DFT results

Al<sub>2</sub>CaO<sub>4</sub> (Fd-3m, #227)
functional: r2SCAN, harmonic, at constant volume
harmonic vibrational heat capacity at 298 K calculated with r2SCAN: 123.9 J/(mol K)
measured: Al2CaO4 (P21/c): heat capacity 120.8 J/(mol K) (298.15 K)

InCa<sub>2</sub>N (Cmcm, #63)
functional: r2SCAN, harmonic, at constant volume
harmonic vibrational heat capacity at 298 K calculated with r2SCAN: 89.6 J/(mol K)

ZnTeO4 (P2/c)
functional: r2SCAN+rVV10, harmonic, at constant volume
harmonic vibrational heat capacity at 298 K calculated with r2SCAN: 110.4 J/(mol K)

Zn<sub>2</sub>Ta<sub>3</sub>N (P4<sub>1</sub>32, #213)
functional: r2SCAN, harmonic, at constant volume
harmonic vibrational heat capacity at 298 K calculated with r2SCAN: 131.4 J/(mol K)

hexagonal La<sub>2</sub>O<sub>3</sub>
functional: r2SCAN, harmonic, at constant volume
harmonic vibrational heat capacity at 298 K calculated with r2SCAN: 107.5 J/(mol K)
measured: heat capacity 108.8 J/(mol K) (298.15 K, evaluated compilation)

TiSb<sub>2</sub> (I4/mcm, #140), element: Sb
functional: r2SCAN+rVV10, harmonic, at constant volume
harmonic vibrational heat capacity at 298 K calculated with r2SCAN: 70.8 J/(mol K)

InZn<sub>2</sub>AgS<sub>4</sub> (I-42m, #121)
functional: r2SCAN, harmonic, at constant volume
harmonic vibrational heat capacity at 298 K calculated with r2SCAN: 182.4 J/(mol K)

AlPmO<sub>3</sub> (Pnma, #62)
functional: r2SCAN, harmonic, at constant volume
harmonic vibrational heat capacity at 298 K calculated with r2SCAN: 91.5 J/(mol K)

dimorphite (As4S3) (Pnma)
functional: r2SCAN+rVV10, harmonic, at constant volume
harmonic vibrational heat capacity at 298 K calculated with r2SCAN: 158.2 J/(mol K)

spinel Rh<sub>2</sub>MgO<sub>4</sub> (Fd-3m, #227)
functional: r2SCAN, harmonic, at constant volume
harmonic vibrational heat capacity at 298 K calculated with r2SCAN: 126.7 J/(mol K)

Au<sub>3</sub>Cu<sub>3</sub>Cs<sub>2</sub>S<sub>4</sub> (P-3m1, #164)
functional: r2SCAN+rVV10, harmonic, at constant volume
harmonic vibrational heat capacity at 298 K calculated with r2SCAN: 278 J/(mol K)

YAlN2 (Pna21)
functional: r2SCAN, harmonic, at constant volume
harmonic vibrational heat capacity at 298 K calculated with r2SCAN: 71.2 J/(mol K)